Measured properties

compound & method & unit cell volume [Å³] \\
\hline
EuBi2BrO4 (P4/mmm, Z = 1, diffraction) & experiment & 139.7 \\
As2O3 (arsenolite, Fd-3m, 80 atoms per cell) & experiment & 1358 \\
Bi2Pd (I4/mmm, Z = 2, powder X-ray diffraction) & experiment & 147.2 \\
SiP2O7 (K6_1 type, Pa-3, 40 atoms per cell) & experiment & 418.5 \\